According to r²SCAN+rVV10, Mg4MnTe4Se in I-4 has a bulk modulus of 42 GPa.

According to r2SCAN meta-GGA, NbHfY2N4 in P2/m, no. 10 has a DOS at the Fermi level of 0.32 per eV per atom.

At the r2SCAN meta-GGA level, α-phosphorus(V) nitride in C2/c, no. 15 shows a modulus of elasticity in shear of 92.6 GPa, a tensile modulus of 231 GPa, a Poisson ratio of 0.25, a density of 2.74 g cm⁻³, a bulk modulus under hydrostatic loading of 150 GPa and a universal elastic anisotropy index of 0.93. When P3N5 (Imm2) is measured, the bulk modulus is 130.3 GPa (powder, high-pressure XRD). When P3N5 (phase not stated) is measured, the density is 2.77 g/cm³ (crystal or theoretical maximum density).

According to HSE06 hybrid DFT, YCaAsSe in R3m, no. 160 has a high-frequency dielectric constant of 7.89, a refractive index n of 2.81, a birefringence of 0.184, a reflectance in the transparent region below the gap of 0.226 and an electronic polarizability volume of 16.9 Å³ per formula unit.